First-principles data

C$_{3}$H$_{3}$F$_{3}$N$_{4}$ (P2$_{1}$/c, No. 14) by r2SCAN+rVV10 => calculated E$_{gap}$ 4.40 eV
Sn$_{2}$AuSb(10$\bar{1}$0) slab (R$\bar{3}$m, No. 166), 4.8 Å thin film by GGA-PBEsol => mean nearest-neighbor separation 2.771 Å, slab thickness between the outermost nuclei 4.986 Å, minimum distance between any two atoms 2.678 Å
CaMgAg2Au3 (C2) by r2SCAN+SOC => V/N 19.4 A^3/atom
InNi$_{2}$Ca$_{6}$ (Immm, No. 71) by r²SCAN => average net Bader charge per Ca atom 1.16 e, average net Bader charge per Ni atom -1.88 e, average net Bader charge per In atom -2.56 e
C$_{6}$H$_{5}$Ag$_{2}$BrO$_{5}$S (P2$_{1}$/c, No. 14) by r2SCAN+rVV10 => V/N 11.8 A^3/atom; vs experimental value: volume 12.79 Å³/atom (295 K, diffraction)
rhodochrosite (manganous carbonate), -1% axial strain in the [0001] direction by r²SCAN => mean lateral strain ε$_{lat}$ 0.261 %
Cu2Sb-type MnAlGe (P4/nmm) by TM => net magnetic moment μ 0.61 μB/atom; vs experimental value: saturation moment per atom 0.567 μB (Cu2Sb type)
Sc$_{4}$SiC$_{2}$Bi (P$\bar{6}$m2, No. 187) by r²SCAN => plasma frequency ω$_{p}$ 4.68 eV, r.m.s. Fermi speed 6.74 ×10⁵ m/s, ρ·λ 19.0 ×10⁻¹⁶ Ω m², smallest intraband plasma frequency 1.20 eV, Drude plasma energy (maximum over directions) 5.66 eV, ρλ along the most favorable axis 13.1 ×10⁻¹⁶ Ω m²
CdCON2H4Cl2 (P-1), Eu on Cd's site by r2SCAN+rVV10 with HSE06 band edges => number of unpaired electrons in the +1 charge state 6, number of unpaired electrons in the 0 charge state 7, number of unpaired electrons in the -2 charge state 7
BiTlTe$_{2}$ (R$\bar{3}$m, No. 166) by rev-vdW-DF2 => net magnetic moment μ 0.00 μB/atom
CdTe, pair made of a Cd vacancy and Ag substituting for Cd by HSE (remark: Ag_Cd–v_Cd can rearrange into a lower defect) => binding energy of the complex (energy released on pairing) for (Ag$_{Cd}$–V$_{Cd}$) (q = 0) formed from Ag$_{Cd}$ (q = 0) + V$_{Cd}$ (q = 0) 0.34 eV, binding energy of the complex (energy released on pairing) for (Ag$_{Cd}$–V$_{Cd}$) (q = -1) formed from Ag$_{Cd}$ (q = -1) + V$_{Cd}$ (q = 0) 0.31 eV, binding energy of the complex (energy released on pairing) for (Ag$_{Cd}$–V$_{Cd}$) (q = -2) formed from Ag$_{Cd}$ (q = -1) + V$_{Cd}$ (q = -1) -0.03 eV
MgSb$_{2}$O$_{4}$ (P4$_{2}$/mbc, No. 135), temperature: 900, bands: hse06, carriers: holes, doping: 19 by phonons at Γ and the response to a field (r2SCAN) => static dielectric constant ε$_{s}$ (AMSET input) 9.1, effective energy of the polar optical phonons 52 meV
orthorhombic SiP$_{2}$ (Pbam, No. 55) by r2SCAN+rVV10 => elastic modulus c$_{44}$ 4.6 GPa, elastic modulus c$_{55}$ 44.2 GPa, elastic modulus c$_{66}$ 11.0 GPa
PtSnS$_{4}$ (P$\bar{4}$m2, No. 115), ε_[001] = +2%, uniaxial by HSE => calculated min. direct gap 2.486 eV, ΔE vs. the undeformed cell 1.973 meV/atom, uniaxial stress (tension positive) 1.264 GPa
Cu$_{3}$TmBa$_{2}$O$_{6}$ (P4/mmm, No. 123) by HSE (remark: 4f levels left out) => calculated E$_{gap}$ 2.43 eV
CrNdOS$_{2}$ (C2/m, No. 12) by r²SCAN => average second-order on-site IFC of Nd atoms 180 N/m, average second-order on-site IFC of Cr atoms 198 N/m, average second-order on-site IFC of O atoms 184 N/m, average second-order on-site IFC of S atoms 130 N/m
NbKO$_{3}$ (Amm2, No. 38), (001) in-plane biaxial strain of -2.4% by DD-RSH-CAM => calculated min. direct gap 5.598 eV
Si5O(PO4)6 (R-3), (2-1-16) surface, ending in O (out of 3 O) over 2 O, SiO, 2 O (out of 3 O) and O by r²SCAN => shift of the outer O atoms toward the vacuum, relative to the slab midplane 0.34 Å
SrBaNaO$_{6}$I (F$\bar{4}$3m, No. 216) by GGA-PBEsol => V/N 13.8 A^3/atom
Cu$_{2}$BaGeSe$_{4}$ (P3$_{1}$21, No. 152), Al substituting for Ge, under the most favorable growth conditions for the defect by r2SCAN+rVV10 with HSE06 band edges => defect formation energy at the valence band maximum (q = 0) 0.70 eV, defect formation energy at the valence band maximum (q = -1) 0.76 eV
Ce$_{2}$Te$_{4}$O$_{11}$ (C2/c, No. 15) by r2SCAN+U => elastic modulus c$_{46}$ -9.2 GPa
C$_{6}$O$_{3}$N$_{6}$ (P6$_{3}$/m, No. 176), S substituting for N by the study of a defect in HSE06 (with r2SCAN+rVV10's lattice and size correction) => donor level below the CBM (HSE06) 2.29 eV, E$_{A}$ − E$_{VBM}$ of the defect (HSE06) 3.17 eV, HSE06 depth of the defect's deepest level from the nearer band edge 1.34 eV
Zr3NbAl2C2 (P3m1) by r²SCAN => reflectivity (450 nm) 47 %, reflectivity (550 nm) 43 %, reflectivity (633 nm) 46 %, reflectivity (650 nm) 47 %
Ba$_{2}$PN$_{3}$ (Cmce, No. 64) by r²SCAN => hole effective mass along the a axis 0.68 mₑ, hole effective mass along the b axis 3.6 mₑ, m$_{h}$* along c 16 mₑ
Am$_{6}$NpO$_{12}$ (R$\bar{3}$, No. 148) by r2SCAN+U => abs(m$_{spin}$) on Np (SOC) 1.91 μ_B, abs(m$_{spin}$) on Am (SOC) 5.03 μ_B, net μ$_{spin}$ (SOC) 35.87 μB per formula unit
gamma-AlTi (P4/mmm, No. 123) by r²SCAN => net magnetic moment μ 0.00 μB/atom
ZrLaTe$_{3}$ (C2/m, No. 12) by r2SCAN+rVV10 => E$_{F}$-referenced center of mass of the occupied Te 5s partial DOS -11.36 eV, number of electrons in occupied 5p states per Te atom 4.4, E$_{F}$-referenced center of mass of the occupied Te 5p partial DOS -2.99 eV
Cs$_{2}$PBr$_{5}$ (I4mm, No. 107) by r²SCAN => bulk modulus B$_{0}$ 10 GPa
AgMn(PO4)2 (C2/m) by r2SCAN+U => V/N 11.5 A^3/atom
PbCdSnS3 (P3m1), (11-20) surface, 6.0 Å film by HSE => mean nearest-neighbor separation 2.536 Å, slab thickness between the outermost nuclei 4.425 Å, minimum distance between any two atoms 2.374 Å
InAuLa (Pnma, No. 62) by r²SCAN => reflectivity (450 nm) 43 %, reflectivity (550 nm) 55 %, reflectivity (633 nm) 56 %, reflectivity (650 nm) 55 %
La$_{2}$SiO$_{4}$ (Pc, No. 7) by r²SCAN => V/N 16.3 A^3/atom